With r2SCAN+rVV10, we obtain for CeCa₂N₂ (R-3m, no. 166) a states at the Fermi level per eV per atom of its element (Ca 3d) of 0.31, a states at the Fermi level per eV per atom of its element (Ce 5d) of 0.26, a states at the Fermi level per eV per atom of its element (Ce 4f) of 1.63 and a states at the Fermi level per eV per atom of its element (N 2p) of 0.033.
With rVV10, we obtain for IrSF (P3m1) (at 6 GPa) a lowest optical phonon at the zone centre (negative if imaginary) of 252.9 cm⁻¹.
Calculations on Ga₂SiSe (I-42d, no. 122) (absolute temperature 600 K) with DFT (r2SCAN) yield a frequency below which heat is carried in 100 nm grains (50%) of 61 cm-1 and a frequency below which heat is carried in 100 nm grains (90%) of 138 cm-1.
With DFT (r2SCAN), we obtain for Al₂Pt₂Ni₂MnTi (P-4m2, no. 115) a field gradient's asymmetry (Ni) of 0.60, a quadrupole coupling size (Ni) of 12.7 MHz and a highest NQR line (Ni) of 6.74 MHz.
Calculations on Mn₂VZrHf₂Si₄ (Cm, no. 8) with PET-OMat-S (machine-learned potential) yield a bulk modulus of 160 GPa.
Calculations on CdAsP (I2₁2₁2₁, no. 24) with r2SCAN+rVV10 yield a density of 5.17 g/cm³, an energy above competing phases of 24 meV/atom and a cohesive energy of 2.78 eV/atom.
Calculations on Al₂O₃ (R3m, no. 160) (+3% biaxial strain parallel to (0001), zero out-of-plane strain) with N12-SX yield a calculated band gap of 5.91 eV. As measured, unstrained Al2O3 (R-3c) has a band gap of 8.8 eV.
Calculations on a Mg atom occupying a Ga lattice site (Mg_Ga) in wurtzite GaN with DD-RSH-CAM yield a transition level above valence band (0/-1) of 0.76 eV and a transition level below conduction band (0/-1) of 2.87 eV. As measured, GaN (P63mc) has a defect level below the conduction band of 0.597 eV (for Mg, trap from generic Mg-related defect, not the shallow acceptor). As measured, GaN (wurtzite, P63mc) has a defect level above the valence band of 0.25 eV (for Mg, acceptor, photoluminescence).
With DFT (r2SCAN), we obtain for UNbC2 (R-3m) a formation energy of -0.55 eV/atom.
Calculations on Mn₄Y₃CaO₁₂ (Pm, no. 6) (absolute temperature 600 K) with r2SCAN+U (remark: metallic, and in good metals electrons carry most of the heat; the lattice part leaves out scattering by electrons, so may be too high) yield a lattice thermal conductivity (a) of 2.9 W/(m K), a lattice thermal conductivity (b) of 3.1 W/(m K) and a lattice thermal conductivity (c) of 2.7 W/(m K).
Calculations on MnHgSe₂ (R-3m, no. 166) with r2SCAN+rVV10 yield a states at the Fermi level of 0.16 per eV per atom.
Calculations on CoAs2 (P21/c) with DFT (r2SCAN) yield a mean phonon frequency (Co) of 256 cm-1 and a mean phonon frequency (As) of 200 cm-1.
With r2SCAN+rVV10, we obtain for MoSe₄At (P-1, no. 2) an electrons per atom (filled shells, Mo 4d) of 5.1, a band centre from the valence band top (filled shells, Mo 4d) of -2.89 eV, an electrons per atom (filled shells, Se 4p) of 4.1, a band centre from the valence band top (filled shells, Se 4p) of -3.33 eV, an electrons per atom (filled shells, At 6p) of 5.2 and a band centre from the valence band top (filled shells, At 6p) of -1.12 eV.
Calculations on RuHf₃ (Immm, no. 71) with DFT-PBEsol yield a lowest optical phonon at the zone centre (negative if imaginary) of 90.41 cm⁻¹.
Calculations on C14H16O4Se (C2/c) with r2SCAN+rVV10 shifted to the HSE06 gap yield an onset of direct absorption at 1 per μm of 4.82 eV, a calculated onset above band gap of 0.06 eV, an onset of direct absorption at 10 per μm of 4.87 eV, a direct absorption at 589 nm of 0.00 per μm and an efficiency of an ideal solar cell 0.5 μm thick by direct absorption of 0.0 %.
With r2SCAN+D3, we obtain for FeBr₂ (P-3m1, no. 164) (remark: D3 may have made this false; in its own antiferromagnetic order) a magnetic moment of 0.00 μB/atom. As measured, FeBr2 (P-3m1) has a saturation moment per atom of 1.416 μB (in a saturating field, 4.2 K, magnetization above the metamagnetic transition at 3.15 T).
Calculations on W2BC2 (Imm2) with optPBE-vdW yield a density of states within about 0.4 eV of the Fermi level of 0.459 states/eV per atom.
With r2SCANh, we obtain for pyrochlore Lu2V2O7 (Fd-3m) a volume of 11.0 Å³/atom.
With r2SCAN+U, we obtain for NiTi₃Sn₂P₆O₂₄ (R3, no. 146) an electrons per atom (filled shells, Ni 3d) of 8.2, a band centre from the valence band top (filled shells, Ni 3d) of -1.96 eV, an electrons per atom (filled shells, Ti 3d) of 1.9, a band centre from the valence band top (filled shells, Ti 3d) of -4.17 eV, an electrons per atom (filled shells, Sn 5s) of 1.8 and a band centre from the valence band top (filled shells, Sn 5s) of -2.85 eV.
With DFT (r2SCAN), we obtain for the Al₅NiCo₂Ru₂(010) surface (Amm2, no. 38) (d_slab = 6.1 Å) a surface energy of 2.35 J/m2.
With r2SCAN+U, we obtain for NiV2Te2O10 (P-1) a magnetic moment of 0.00 μB/atom.
Calculations on Co₁₀FeB₃ (Fm-3m, no. 225) with DFT (r2SCAN) yield a magnetisation of 1.47 T and a spin polarisation at Fermi level of -68 %.
Calculations on LaNiO2 (P4/mmm) (at 300 K) with r2SCAN+U yield a frequency below which heat is carried in 100 nm grains (50%) of 115 cm-1 and a frequency below which heat is carried in 100 nm grains (90%) of 400 cm-1.
Calculations on Mg2Al (Cmcm) with DFT (r2SCAN) yield an electrons per atom (filled shells, Al 3p) of 2.9 and a band centre from the Fermi level (filled shells, Al 3p) of -3.18 eV.
Calculations on La2Ge (Pnma) with DFT (r2SCAN) yield an electrons per atom (filled shells, Ge 4p) of 2.9 and a band centre from the Fermi level (filled shells, Ge 4p) of -1.56 eV.
Calculations on n-type carriers in GaKH₂ (Cmcm, no. 63) with r2SCAN + spin-orbit coupling yield a highest power factor over relaxation time (with a coefficient of at least 100 microvolt per K, 300 K) of 4.8 ×10¹⁰ W/(m K² s), a highest power factor over relaxation time (with a coefficient of at least 100 microvolt per K, 600 K) of 15 ×10¹⁰ W/(m K² s) and a highest power factor over relaxation time (with a coefficient of at least 100 microvolt per K, 900 K) of 33 ×10¹⁰ W/(m K² s).
Calculations on HgCd₃O₄ (Pmmm, no. 47) with r2SCAN+D3(BJ) yield a formation energy of -1.04 eV/atom.
Calculations on PaNiLiS₃ (P2₁/m, no. 11) with DFT (r2SCAN) yield a field gradient Vzz (Li) of -0.062 ×10²¹ V/m², a field gradient's asymmetry (Li) of 0.21, a quadrupole coupling size (Li) of 0.060 MHz, a highest NQR line (Li) of 0.030 MHz, a field gradient Vzz (Ni) of 3.34 ×10²¹ V/m² and a field gradient's asymmetry (Ni) of 0.46.
Calculations on MgY₂BaO₅ (Immm, no. 71) with DFT (r2SCAN) yield a highest phonon frequency of 851 cm-1, a highest longitudinal phonon frequency at gamma of 851 cm-1, a mean phonon frequency of 303 cm-1, a Debye temperature of the mean phonon frequency of 582 K, a widest phonon gap of 111 cm-1 and a zero point energy of 56.4 meV/atom.
With HSE06 + spin-orbit coupling, we obtain for n-type carriers in rucklidgeite (Bi₂PbTe₄) (R-3m, no. 166) a highest power factor over relaxation time (300 K) of 4.0 ×10¹⁰ W/(m K² s), a highest power factor over relaxation time (600 K) of 19 ×10¹⁰ W/(m K² s) and a highest power factor over relaxation time (900 K) of 39 ×10¹⁰ W/(m K² s).
With r2SCAN+D3, we obtain for Te₄₀.₇Ge₃₆Se₁₈.₃Sb₅ glass (remark: a learned potential made the glass) a formation energy of -0.026 eV/atom.
Calculations on Ta3PoI7 (P3m1) with r2SCAN+rVV10 shifted to the HSE06 gap yield a refractive index at long wavelengths of 2.91, an electronic permittivity of 8.45, a refractive index at 589 nm of 3.11, a birefringence at long wavelengths of 0.198, a birefringence at 589 nm of 0.129 and an onset of direct absorption at 1 per μm of 1.18 eV.